First-principles data

Calculations on Ta₃Nb₂W₄ (C2/m) with r2SCAN meta-GGA yield a Re εr at 633 nm wavelength of -1.7 and an imaginary part of the dielectric function at 633 nm of 22.

With r2SCAN meta-GGA, we obtain for In₂Ga₅ (C2/m) a spectral width of the indefinite-permittivity range of 0.00 eV and a mean imaginary dielectric constant ε₂ due to interband transitions at wavelengths of 800 to 2500 nm of 83.

With r2SCAN meta-GGA, we obtain for Sr₃DyRhO₆ (R3̄c) a nearest-neighbour bond length d(Rh–O) of 2.08 angstrom, a nearest-neighbour bond length d(Dy–O) of 2.27 angstrom and a nearest-neighbour bond length d(Sr–O) of 2.52 angstrom.

With r²SCAN+rVV10 with HSE06 band edges, we obtain for Pa-3 PtP2(110) on F-43m BP(110) a VBO (PtP₂ − BP) of -0.15 eV and a CBO (PtP₂ − BP) of -0.35 eV.

With r2SCAN meta-GGA, we obtain for Sr₆Gd₂Al₄O₁₅ (C2) a magnetization M of 0.52 Bohr magnetons per atom.

Calculations on 3C-silicon carbide (F4̄3m) with HSE06 hybrid DFT yield a theoretical electronic band gap of 2.22 eV. Measurements on SiC (F-43m) find a band gap of 2.39 eV (3C, 298 K).

Calculations on Bi₆MoO₁₂ (R3̄) with HSE06 hybrid DFT yield a theoretical electronic band gap of 2.70 eV.

With r2SCAN meta-GGA, we obtain for Mn4Co8GaSi3 (R-3m) an elastic stiffness constant C11 of 420 GPa, an elastic stiffness constant C12 of 148 GPa, an elastic stiffness constant C13 of 115 GPa, an elastic stiffness constant C33 of 445 GPa, an elastic stiffness constant C44 of 108 GPa and an elastic stiffness constant C14 of 41.0 GPa.

Calculations on the neutral copper vacancy in KCuHfS₃ (Cmcm) (36-atom supercell) with HSE06 hybrid DFT yield a theoretical largest energy gap near the Fermi level of 1.583 eV and a theoretical occupied-unoccupied gap of 0.000 eV. When KCuHfS3 (Cmcm) is measured, the optical gap is 1.7 eV (roughly, at an unstated temperature, by diffuse reflectance, on a powder).

With r²SCAN+rVV10, we obtain for (XeF₂)(N₂O₄) (P1̄) an E_form of -0.39 eV atom⁻¹.

With r2SCAN meta-GGA, we obtain for chalcopyrite zinc germanium nitride a maximum thickness-shear electromechanical coupling coefficient k² of 1.2 %, a maximum clamped-film piezoelectric constant e31,f of 0.40 C m⁻² and a maximum piezoelectric energy-harvesting figure of merit (FOM) of 1.8 GPa.

With r²SCAN+rVV10, we obtain for Zr2Te2Se (P-3m1) a modulus of rigidity of 22.2 GPa, a Young's modulus of 56.3 GPa, a Poisson's ratio of 0.27, a mass density of 6.43 g/cc, a bulk modulus (K) of 38.1 GPa and an elastic anisotropy (universal index) of 1.4.

With r2SCAN meta-GGA, we obtain for In₂V₂O₇ (Fd3̄m) a mass density of 6.18 g/cc, an energy relative to competing phases of 85 meV per atom and an atomisation energy per atom of 5.27 eV atom⁻¹.

Calculations on NbVRu₂ (P4/mmm) with MACE-MPA-0 (machine-learned potential) yield an isotropic shear modulus μ (Hill approximation) of 66.43 GPa, a Young's modulus E in the Hill approximation of 181.2 GPa, a stiffness matrix element C11 of 299.9 GPa, a stiffness matrix element C12 of 165.3 GPa, a stiffness matrix element C13 of 185.0 GPa and a stiffness matrix element C33 of 332.1 GPa.

With r²SCAN+rVV10, we obtain for I41/a CaMoO4(112) on P-1 Ca2V2O7(101) an interface separation energy of 0.692 J/m^2, a shortest nearest-neighbor distance across the interface of 2.34 angstrom and an interface dipole of 0.938 eV.

With DFT (PBEsol), we obtain for SrGeNb₂O₈ (C2/m) (ε_biax = -3% in the (001) plane) an atomic volume of 14.4 A^3/atom.

Calculations on N on C's site in Sc2CF2 (P-3m1) (in the growth that favours it most) with r²SCAN+rVV10 with HSE06 band edges (remark: further charges may be stable) yield a formation energy (charge +1, Fermi level at VBM) of -1.76 eV.

With HSE06 hybrid DFT, we obtain for a bismuth-on-mercury substitution in AgCuHgSiSe₄ (I4̄) (sublattice concentration 1/4) (remark: doubtful) a total spin magnetic moment of the cell of 0.250 Bohr magnetons and a largest atomic spin magnetic moment of 0.048 Bohr magnetons.

With DFT (PBEsol), we obtain for Mg₃Y₂LuN₃O₃ (C2/m) (using the Mg₃LuSc₂N₃O₃ cell parameters) (remark: doubtful) a mh* (harmonic average over directions) of 0.209 m0.

With r2SCAN meta-GGA, we obtain for Sr₂Rh₄AgSn₃ (P4̄m2) an unscreened intraband plasma energy of 3.23 eV, a minimum unscreened ħω_p over polarizations of 2.62 eV, a position of the lowest plasmon resonance of 12.13 eV, a plasmonic FOM (−Re ε/Im ε) at 633 nm of 0.21, a solar absorptance αs (opaque) of 41 % and a daylight transmittance of a 10 nm film of 31 %.

With r2SCAN meta-GGA, we obtain for the Dy₂Mo₃Si₄(001) surface (P2₁/c) (terminated by a half layer of Mo, with Dy beneath) a work function φ of 3.47 eV.

Calculations on rock-salt barium oxide (Fm3̄m) (at the r2SCAN geometry) with r²SCAN with spin-orbit coupling, by independent particles and with the shift to HSE06's gap, where absorption reaches 1 per μm yield a theoretical optical bandgap (Eg^opt) of 3.51 eV. In experiments on BaO (Fm-3m), the band gap is 4.0 eV (rocksalt).

Calculations on KScGe2O6 (C2/c) with r2SCAN meta-GGA yield an energy offset between the first and second valence bands of 0.03 eV.

With r2SCAN meta-GGA, we obtain for AuRhTeO₆ (P3̄1c) a size of the spin moment per gold atom with spin-orbit interaction included of 0.60 Bohr magnetons.